{"compound": "Zn3HgO4", "space_group": "Pmn2_1", "system": "electrons", "method": "r2SCAN with spin–orbit coupling", "remark": "The undoped crystal's own electrons and holes change the coefficient by 10 μV/K or more up to 10¹⁸ per cm³ at 300 K, up to 10¹⁹ at 600 K and up to 10¹⁹ at 900 K, and the second set's often at heavier doping and lower temperature too. Those values hang on the gap, and on giving electrons and holes the same relaxation time. r2SCAN usually makes a gap too narrow. HSE06 gives these bands a gap of 1.22 eV", "Seebeck coefficient at 300 K (doping 1e+18 per cm³) [μV/K]": -135, "Seebeck coefficient at 300 K (doping 1e+19 per cm³) [μV/K]": -63, "Seebeck coefficient at 300 K (doping 1e+20 per cm³) [μV/K]": -26}
{"compound": "PtBaGe3", "space_group": "I4mm", "method": "MACE-MPA-0 (machine-learned potential)", "volume [Å³ per atom]": 22.2, "lab value": "volume 21.31 Å³/atom (293 K, diffraction)"}
{"compound": "Na2TbPuTe4", "space_group": "P2/m", "method": "r2SCAN+rVV10", "hole mass (at 2° from a) [m_e]": 0.28, "hole mass (along b) [m_e]": 0.84, "hole mass (at 2° from the normal to the ab plane) [m_e]": 2.4}
{"compound": "SrBaGeAs2", "space_group": "P2_1", "system": "+1.5% biaxial strain in the (001) plane", "method": "r2SCAN0", "calculated smallest direct gap [eV]": 1.930}
{"compound": "AsP", "space_group": "P21/m", "system": "sheet, 2 layers", "method": "r2SCAN+D4", "calculated band gap [eV]": 1.27, "lab value": "bulk P0.5As0.5 (alloy, Cmce): band gap 0.26 eV (absorption edge from polarised infrared reflection)"}
{"compound": "Ga5CdFe", "space_group": "Ama2", "system": "on the lattice of FeAl5Cd", "method": "optPBE-vdW", "density of states within about 0.4 eV of the Fermi level [states/eV per atom]": 0.446}
{"compound": "ZrZn2 in contact with aluminum nitride (000-1)", "method": "r2SCAN with HSE06 band edges", "remark": "this method failed its lab check", "electron barrier [eV]": 3.00, "hole barrier [eV]": 2.61}
{"compound": "SrSiH6", "space_group": "R-3m", "method": "PET-OMAD-S (machine-learned potential)", "volume [Å³ per atom]": 9.5}
{"compound": "AlB4N5", "space_group": "R3m", "system": "-1% biaxial strain in the (0001) plane", "method": "PBEsol", "lowest optical phonon at the zone centre (negative if imaginary) [cm⁻¹]": 171.7, "mean lattice thermal conductivity at 300 K [W/(m K)]": 231.3, "lattice thermal conductivity across the c axis at 300 K [W/(m K)]": 306.1, "mean lattice thermal conductivity at 300 K with a single isotope of each element [W/(m K)]": 283.6}
{"compound": "K2TlCl3", "space_group": "Immm", "method": "HSE06", "lattice constant a [Å]": 4.523, "lattice constant b [Å]": 6.399, "lattice constant c [Å]": 13.61, "density [g/cm³]": 3.278, "mean distance to the nearest neighbour [Å]": 3.175, "shortest distance from Tl to its first shell of neighbours [Å]": 3.200}
{"compound": "Sc3Ge", "space_group": "Pm-3m", "method": "r2SCAN", "spin polarisation of the current, negative for the minority spin [%]": 24, "lowest plasma frequency of any direction [eV]": 3.33, "highest plasma frequency of any direction [eV]": 3.33, "resistivity times mean free path [10⁻¹⁶ Ω m²]": 18.5, "resistivity times mean free path, along the best axis [10⁻¹⁶ Ω m²]": 18.5, "resistivity times mean free path, along the worst axis [10⁻¹⁶ Ω m²]": 18.5}
{"compound": "CaBa3S4", "space_group": "Cmmm", "method": "r2SCAN+rVV10", "rms displacement along one axis at 0 K (Ba) [Å]": 0.039, "rms displacement along one axis at 0 K (Ca) [Å]": 0.056, "rms displacement along one axis at 0 K (S) [Å]": 0.057}